Simulation summary

When Cs2O2Sr [Ibam, No. 72] is calculated with r²SCAN, the calculated lowest direct bandgap is 2.41 eV.
When Ba2DyO6Sb (Fm-3m) is measured, the band gap is 4.52 eV (UV-Vis reflectance). We ran GW (G0W0@r2SCAN) on Ba2DyO6Sb [Fm-3m, No. 225] (remark: 4f levels left out) and found that its calculated lowest direct bandgap is 6.29 eV, its quasiparticle weight at the valence band maximum is 0.77, its spectral weight of the quasiparticle peak at the CBM is 0.83, its calculated SOC-corrected band gap is 6.28 eV and its calculated direct band gap with SOC is 6.28 eV.
When Br2GeTb2 [P-3m1, No. 164] is calculated with HSE06 (remark: 4f levels left out), the calculated lowest direct bandgap is 0.84 eV.
We ran HSE06 on CaCuLaSe2Te [Cmcm, No. 63] and found that its calculated lowest direct bandgap is 1.60 eV, its calculated SOC-corrected band gap is 1.52 eV and its calculated direct band gap with SOC is 1.52 eV.
When FO5V3 [Amm2, No. 38] is calculated with r2SCAN+U, the calculated lowest direct bandgap is 0.49 eV.
We ran HSE06 on InLiO7P2 [P21, No. 4] and found that its calculated lowest direct bandgap is 6.29 eV and its calculated SOC-corrected band gap is 6.21 eV.
We ran HSE06 on BeCsTe3Y [Cmcm, No. 63] and found that its calculated lowest direct bandgap is 2.11 eV and its calculated SOC-corrected band gap is 1.77 eV.
We ran HSE06 on C8H9ClO2 [Pnma] and found that its calculated lowest direct bandgap is 4.77 eV and its calculated SOC-corrected band gap is 4.62 eV.
We ran HSE06 on CaFe2F10 [Pc] and found that its calculated lowest direct bandgap is 2.94 eV.
When C12H16K2MgN12O16 [C2/m, No. 12] is calculated with HSE06, the calculated lowest direct bandgap is 6.21 eV and the calculated SOC-corrected band gap is 6.13 eV.
Experimentally, OV (Fm-3m) has a density of 5.758 g/cm³. When OV [P63/mmc, No. 194] is calculated with HSE06, the calculated lowest direct bandgap is 3.40 eV, the ρ_calc is 5.65 g cm⁻³ and the decomposition energy (negative if stable) is 28 meV/atom.
We ran HSE06 on O4PZr [Cm, No. 8] and found that its calculated lowest direct bandgap is 4.80 eV and its calculated SOC-corrected band gap is 4.74 eV.
We ran r²SCAN on AuHfInO5 [P1, No. 1] and found that its calculated lowest direct bandgap is 2.36 eV.
When phenakite-type Li2O4Se is calculated with HSE06, the calculated lowest direct bandgap is 6.32 eV and the calculated SOC-corrected band gap is 6.27 eV.
When C14H28CoN2O12 [P-1] is calculated with HSE06, the calculated lowest direct bandgap is 3.25 eV.
As measured, Ba2GdInSe5 (Cmc21) has a band gap of 2.24 eV (diffuse reflectance). When Ba2GdInSe5 [Cmc21, No. 36] is calculated with HSEsol, the calculated lowest direct bandgap is 1.99 eV.
When Pb5AuCl12 [C2/m] is calculated with r2SCAN+rVV10, the calculated lowest direct bandgap is 0.85 eV and the calculated SOC-corrected band gap is 0.79 eV.
We ran HSE06 on Bi2Cl3FeO7Se2 [P21/m, No. 11] and found that its calculated lowest direct bandgap is 3.11 eV and its calculated SOC-corrected band gap is 2.99 eV.
When RbKPuBr6 [P-31c] is calculated with HSE06, the calculated lowest direct bandgap is 2.20 eV.
We ran HSE06 on C9H6O4Zn [P21/c, No. 14] and found that its calculated lowest direct bandgap is 4.28 eV and its calculated SOC-corrected band gap is 3.99 eV.
We ran HSE06 on Cl7InK2Mg2 [I4/mmm, No. 139] and found that its calculated lowest direct bandgap is 5.07 eV and its calculated SOC-corrected band gap is 4.96 eV.
We ran GW (G0W0@r2SCAN) on KO3PdSm [C2/m, No. 12] (remark: 4f levels left out) and found that its calculated lowest direct bandgap is 2.84 eV, its quasiparticle weight at the valence band maximum is 0.73 and its spectral weight of the quasiparticle peak at the CBM is 0.75.
When GeO5Sc2 [C2/c, No. 15] is calculated with HSE06, the calculated lowest direct bandgap is 6.18 eV.
We ran HSE06 on O8PuTlY2 [Cmmm, No. 65] and found that its calculated lowest direct bandgap is 2.87 eV.
Experiment gives Fe2O4Zn (Fd-3m) a smallest direct gap of 2.33 eV (spinel, ceramic, optical, partially inverted spinel, diffuse reflectance). When spinel Fe2O4Zn [Fd-3m, No. 227] (based on the r²SCAN + U crystal structure) is calculated with CAM-B3LYP, the calculated lowest direct bandgap is 5.95 eV.
When Cs2CePu2Se6 [C2/m] is calculated with HSE06, the calculated lowest direct bandgap is 1.27 eV.
When Cu2HgO3 [Pmmn, No. 59] is calculated with HSE06, the calculated lowest direct bandgap is 1.89 eV.
We ran HSE06 on Ga2GeO4 [Ama2, No. 40] and found that its calculated lowest direct bandgap is 4.73 eV and its calculated SOC-corrected band gap is 4.65 eV.
When Ge2InSe [P-3m1, No. 164] is calculated with HSE06+D3, the calculated lowest direct bandgap is 0.85 eV, the calculated SOC-corrected band gap is 0.81 eV, the ρ_calc is 5.57 g cm⁻³ and the decomposition energy (negative if stable) is 9 meV/atom.
We ran HSE06 on Cl7Mn2Tl2 [C2/m, No. 12] and found that its calculated lowest direct bandgap is 0.73 eV and its calculated SOC-corrected band gap is 0.71 eV.
When BaNiPu2S4 [Cmcm, No. 63] is calculated with HSE06, the calculated lowest direct bandgap is 0.07 eV.
When GeMn6Po4 [P4/n, No. 85] is calculated with HSE06, the calculated lowest direct bandgap is 0.81 eV.